DFT results

Formula; Symmetry; Case; Theory; Remark; Result; experimental value
Zn2FeCr3O8; R-3m; -; r2SCAN+U; -; "average phonon frequency of the Zn atoms 189 1/cm; average phonon frequency of the Fe atoms 252 1/cm; average phonon frequency of the Cr atoms 321 1/cm; average phonon frequency of the O atoms 482 1/cm"; -
Nb2VNi; Ama2; -; DFT (r2SCAN); -; "unit-cell parameter a 4.985 Å; cell length b 6.961 Å; c 6.936 Å; crystal density 8.153 g cm⁻³; mean nearest-neighbor separation 2.521 Å; shortest V–neighbor distance in the first coordination shell 2.441 Å"; -
C14H14S2; P2_1; -; r2SCAN+rVV10; -; "bandgap pressure coefficient αP -66.2 meV/GPa; theoretical slope of Eg versus the natural logarithm of volume 0.67 eV; theoretical dE_g^dir/d ln V 0.63 eV; K 10.2 GPa"; -
TaPd2Al; Cmmm; -; DFT-PBEsol; -; volume per atom 14.9 Å^3/atom; -
AgSn2; Fm-3m; +0.8% biaxial strain in the (111) plane; PET-OMAD-S (machine-learned potential); -; volume per atom 24.7 Å^3/atom; -
MoPd5CuAg; Fmm2; -; DFT-PBEsol; doubtful: it relaxed to a cell whose proportions differ from the given one's by over 8%; theoretical E_gap 0.00 eV; -
spinel magnesium orthogermanate; -; -; PBE0; -; volume per atom 10.0 Å^3/atom; volume = 10.01 Å³/atom (diffraction)
R3m MoS2(0001)/Fm-3m CeO2(111) junction; -; -; r2SCAN+rVV10 with HSE06 band edges; -; "valence band lineup (MoS2 measured from CeO2) 1.31 eV; conduction band lineup (MoS2 measured from CeO2) -0.754 eV"; -
Nb2WSe6; C2/m; -; r2SCAN+rVV10; -; D(EF) 0.30 per eV per atom; -
Sc2InSe4; Cmcm; -; DFT (r2SCAN); -; "Bader partial charge averaged over Sc sites 1.80 e; Bader partial charge averaged over In sites 0.98 e; Bader partial charge averaged over Se sites -1.14 e"; -
CaCuO2; P2_1/m; -; DFT (r2SCAN); -; electron effective mass 2.30 m0; -
La8Co2N; C2/m; -; DFT (r2SCAN); -; single-crystal elastic constant C46 1.3 GPa; -
KCoScCl6; C2; -; r2SCAN+U+rVV10; -; Js 0.15 T; -
GeSiS3; P21/c; electrons; HSE06 + spin-orbit coupling; -; "Seebeck coefficient (1e+18 cm⁻³ doping, 300 K) -424 uV/K; Seebeck coefficient (1e+19 cm⁻³ doping, 300 K) -232 uV/K; Seebeck coefficient (1e+20 cm⁻³ doping, 300 K) -83 uV/K"; -
CsLiMgH4; Pm; -; DFT (r2SCAN); -; volume per atom 15.2 Å^3/atom; -
CuMg3O4; I4/mcm; -; DFT (r2SCAN); -; bulk modulus B 166 GPa; -
Bi2ZnZrO6; R3; mobile electrons; r2SCAN + spin-orbit coupling; -; "peak thermoelectric power factor per relaxation time at 300 K 9.8 ×10¹⁰ W/(m K² s); peak thermoelectric power factor per relaxation time at 600 K 22 ×10¹⁰ W/(m K² s); peak thermoelectric power factor per relaxation time at 900 K 30 ×10¹⁰ W/(m K² s)"; -
P-4m2 AlInAs2(001) [zincblende (100)]/F-43m CdS(100) junction, lattice match 2; -; -; r2SCAN+rVV10; not checked against measurements; "valence band lineup (AlInAs2 measured from CdS) 0.88 eV; conduction band lineup (AlInAs2 measured from CdS) 0.49 eV"; -
Ti3Cu7; C2/m; -; MACE-MPA-0 (machine-learned potential); -; volume per atom 13.7 Å^3/atom; -
cubic perovskite CsHgF3; -; -; hybrid DFT (HSE06); -; "theoretical smallest direct band-gap energy Eg,dir 4.85 eV; theoretical band gap including spin-orbit coupling 2.32 eV; theoretical SOC-corrected minimum direct gap 4.77 eV"; -
Ba2In5P5 (100) surface; Pnma; Ba-terminated, with Ba and P beneath, from the bulk band edges; r2SCAN+rVV10; -; surface electron affinity χ 1.62 eV; -
ZrPdAu; I4mm; -; DFT (r2SCAN); -; "Zr 4d projected DOS at the Fermi level (states/eV per Zr atom) 0.64; Pd 4d projected DOS at the Fermi level (states/eV per Pd atom) 0.10; Au 5d projected DOS at the Fermi level (states/eV per Au atom) 0.044"; -
SrCaZn2; P4/mmm; -; DFT (r2SCAN); -; "real part of the dielectric function at 633 nm -4.7; optical dielectric constant (imaginary part, 633 nm) 13"; -
NaLi2BiCl6; R3; -; AM05; -; E_form -1.44 eV/atom; -
La10RuAl3; P6_3/mmc; 99Ru Mössbauer resonance; DFT (r2SCAN); -; "δ(Ru) relative to metallic Ru 0.29 mm/s; e²qQ for Ru 0.43 mm/s; principal component of the electric field gradient at the ruthenium site 5.60 ×10²¹ V/m²; electric field gradient asymmetry η at the ruthenium nucleus 0.00"; -
Mn2Ga5; -; slab cut parallel to the (100) plane, about 9 Å thick, with In for the outermost Ga; DFT-PBEsol; -; "mean nearest-neighbor separation 2.532 Å; height difference Δz between the highest and lowest atoms 8.326 Å; nearest-neighbour separation between a substitutional atom and the host film 2.786 Å"; -
BaMg4Sn8; I4/mmm; -; DFT (r2SCAN); -; ρλ figure of merit along the worst transport axis 16.4 ×10⁻¹⁶ Ω m²; -
VPt2Ag; P4/mmm; -; DFT (r2SCAN); -; "principal component of the electric field gradient at the vanadium site 2.90 ×10²¹ V/m²; electric field gradient asymmetry η at the vanadium nucleus 0.56; magnitude of CQ(V) 3.64 MHz; position of the highest-frequency peak in the vanadium NQR spectrum 0.756 MHz"; -
SrMgSi; Pnma; Si monovacancy (V(Si)), in the growth that favours it most; r2SCAN with HSE06 band edges; further charges may be stable; E_form (EF at midgap) 1.15 eV; -
YMg9Pd3; C2/m; -; DFT (r2SCAN); -; "principal component of the electric field gradient at the yttrium site 1.54 ×10²¹ V/m²; electric field gradient asymmetry η at the yttrium nucleus 0.00"; -
ZnAlVO4; Imma; -; r2SCAN+U; -; "shear modulus 87.3 GPa; Young's modulus E 228 GPa; Poisson ratio 0.31; crystal density 4.89 g cm⁻³; K 197 GPa; universal anisotropy index A^U 0.41"; -
ordered In0.2Al0.8Sb (010) surface; Imm2; AlSb-terminated, with AlSb, AlSb and InSb beneath and, on the other side, AlSb-terminated, with InSb beneath; r2SCAN+rVV10; -; "surface energy γ̄ (mean of top and bottom surfaces) 0.75 J/m^2; energy of the lowest unoccupied surface state below the CBM 0.52 eV; average isotropic surface stress (positive = tensile) 0.5 N/m"; -